Computed values

| Crystal | Symmetry | Case | Functional | Result | experimental value |
|---|---|---|---|---|---|
| Ba3Cr2MoO9 | P63/mmc | - | r2SCAN+U | heat capacity Cv at 50 K 51 J/(mol K); heat capacity Cv at 100 K 128 J/(mol K); heat capacity Cv at 200 K 238 J/(mol K); heat capacity Cv at 298 K 296 J/(mol K); heat capacity Cv at 600 K 351 J/(mol K); heat capacity Cv at 1000 K 364 J/(mol K) | - |
| tetragonal CuRuNb | I4mm, no. 107 | - | PBEsol+DMFT | electronic specific heat coefficient 6.339 mJ/(mol K²) | - |
| Zr3Ni2IrAl3 | P-62m | - | DFT (r2SCAN) | energy above the hull (EAH) 46 meV atom⁻¹; cohesive energy of the solid 5.67 eV per atom; electronic density of states at the Fermi level N(EF) 0.65 per eV per atom; bare Sommerfeld coefficient 13.77 mJ/(mol K²); ρ 7.43 g/cm3; DFT+SOC formation energy -0.750 eV per atom | - |
| hexagonal AlPtMn | P6₃/mmc, no. 194 | - | r2SCAN, harmonic | upper-to-lower edge frequency ratio of the lowest phonon band gap (r2SCAN, 1 if no gap) 1.25; r2SCAN ZPE 34.0 meV atom⁻¹; phonon entropy at 298 K calculated with r2SCAN 99.3 J/(mol K) | - |
| orthorhombic Ir₂PuCa₂ | Immm, no. 71 | - | DFT (r2SCAN) | energy above the hull (EAH) 0.0 meV atom⁻¹; cohesive energy of the solid 4.88 eV per atom; electronic density of states at the Fermi level N(EF) 0.49 per eV per atom; bare Sommerfeld coefficient 5.75 mJ/(mol K²); ρ 10.1 g/cm3; DFT+SOC formation energy -0.535 eV per atom | - |
| trigonal Ag₂Mg₇ | P3̄m1, no. 164 | - | r2SCAN, harmonic, at constant volume | harmonic heat capacity CV at 298 K (r2SCAN) 210.6 J/(mol K) | - |
| trigonal Cu₃Ag₄Co | P3m1, no. 156 | (101̄0) biaxial strain, ε = -1.5% | PBEsol+DMFT | electronic specific heat coefficient 75.792 mJ/(mol K²) | - |
| orthorhombic AuNiRuV | Pmmm, no. 47 | - | PBEsol+DMFT | electronic specific heat coefficient 12.564 mJ/(mol K²) | - |
| triclinic VS₄At | P1̄, no. 2 | - | r2SCAN+rVV10 | energy above the hull (EAH) 24 meV atom⁻¹; electronic density of states at the Fermi level N(EF) 0.23 per eV per atom; bare Sommerfeld coefficient 3.18 mJ/(mol K²); ρ 4.14 g/cm3; DFT+SOC formation energy -0.531 eV per atom | - |
| Co6Zn2CdSi3 | Cmmm | - | PBEsol+DMFT | electronic specific heat coefficient 22.54 mJ/(mol K²) | - |
| YNiPb | Pnma | - | DFT (r2SCAN) | energy above the hull (EAH) 0.0 meV atom⁻¹; cohesive energy of the solid 4.37 eV per atom; electronic density of states at the Fermi level N(EF) 0.49 per eV per atom; bare Sommerfeld coefficient 3.51 mJ/(mol K²); ρ 9.31 g/cm3; DFT+SOC formation energy -0.512 eV per atom | - |
| cubic Au₄AgLa | F4̄3m, no. 216 | - | DFT (r2SCAN) | energy above the hull (EAH) 66 meV atom⁻¹; cohesive energy of the solid 3.91 eV per atom; electronic density of states at the Fermi level N(EF) 0.51 per eV per atom; bare Sommerfeld coefficient 7.26 mJ/(mol K²); ρ 13.98 g/cm3; DFT+SOC formation energy -0.520 eV per atom | - |
| cubic In₁₂PtY₄ | Im3̄m, no. 229 | - | DFT (r2SCAN) | energy above the hull (EAH) 50 meV atom⁻¹; cohesive energy of the solid 3.54 eV per atom; electronic density of states at the Fermi level N(EF) 0.22 per eV per atom; bare Sommerfeld coefficient 8.8 mJ/(mol K²); ρ 7.82 g/cm3; DFT+SOC formation energy -0.541 eV per atom | - |
| orthorhombic Ir₂V₃Ta₃ | Pmm2, no. 25 | - | DFT (r2SCAN) | energy above the hull (EAH) 68 meV atom⁻¹; cohesive energy of the solid 7.00 eV per atom; electronic density of states at the Fermi level N(EF) 0.47 per eV per atom; bare Sommerfeld coefficient 8.88 mJ/(mol K²); ρ 14.61 g/cm3; DFT+SOC formation energy -0.502 eV per atom | - |
| tetragonal Sn₃NiRh₄Sr₂ | P4̄m2, no. 115 | - | PBEsol+DMFT | electronic specific heat coefficient 20.34 mJ/(mol K²) | - |
| orthorhombic NiYB₂ | Amm2, no. 38 | - | PBEsol+DMFT | electronic specific heat coefficient 6.788 mJ/(mol K²) | - |
| ScAu | P21/m | - | DFT (r2SCAN) | energy above the hull (EAH) 0.0 meV atom⁻¹; cohesive energy of the solid 4.59 eV per atom; electronic density of states at the Fermi level N(EF) 0.70 per eV per atom; bare Sommerfeld coefficient 3.30 mJ/(mol K²); ρ 10.09 g/cm3; DFT+SOC formation energy -0.908 eV per atom | ScAu (Pm-3m): formation enthalpy -152 kJ/mol |
| tetragonal LaSr₁₂Ba₃ | P4/mmm, no. 123 | - | DFT (r2SCAN) | energy above the hull (EAH) 34 meV atom⁻¹; cohesive energy of the solid 1.95 eV per atom; electronic density of states at the Fermi level N(EF) 1.09 per eV per atom; bare Sommerfeld coefficient 41.0 mJ/(mol K²); ρ 2.92 g/cm3 | - |
| Mg2Ru2SnGe | P4mm | - | DFT (r2SCAN) | energy above the hull (EAH) 16 meV atom⁻¹; cohesive energy of the solid 4.14 eV per atom; electronic density of states at the Fermi level N(EF) 0.35 per eV per atom; bare Sommerfeld coefficient 4.92 mJ/(mol K²); ρ 6.56 g/cm3; DFT+SOC formation energy -0.276 eV per atom | - |
| LiPd7 | Fm-3m | - | DFT (r2SCAN) | energy above the hull (EAH) 0.0 meV atom⁻¹; cohesive energy of the solid 3.95 eV per atom; electronic density of states at the Fermi level N(EF) 1.12 per eV per atom; bare Sommerfeld coefficient 21.04 mJ/(mol K²); ρ 10.7 g/cm3 | - |
| tetragonal Au₅PdCa | I4̄m2, no. 119 | - | DFT (r2SCAN) | energy above the hull (EAH) 0.0 meV atom⁻¹; cohesive energy of the solid 3.76 eV per atom; electronic density of states at the Fermi level N(EF) 0.30 per eV per atom; bare Sommerfeld coefficient 4.90 mJ/(mol K²); ρ 14.11 g/cm3; DFT+SOC formation energy -0.430 eV per atom | - |
| rhombohedral OsRu₃Ba₄O₁₂ | R3̄m, no. 166 | - | DFT (r2SCAN) | energy above the hull (EAH) 0.0 meV atom⁻¹; cohesive energy of the solid 5.50 eV per atom; electronic density of states at the Fermi level N(EF) 0.35 per eV per atom; bare Sommerfeld coefficient 16.4 mJ/(mol K²); ρ 7.56 g/cm3; DFT+SOC formation energy -2.042 eV per atom | - |
| orthorhombic Zn₂Y₂O₅ | Pnma, no. 62 | - | PET-MAD, harmonic, at constant volume, on a structure that the potential relaxed and DFT didn't | harmonic heat capacity at 298 K by a learned potential 180.9 J/(mol K) | - |
| Mg3Zn4Ga2 | C2/m | - | DFT (r2SCAN) | energy above the hull (EAH) 52 meV atom⁻¹; cohesive energy of the solid 1.96 eV per atom; electronic density of states at the Fermi level N(EF) 0.28 per eV per atom; bare Sommerfeld coefficient 5.85 mJ/(mol K²); ρ 5.10 g/cm3 | - |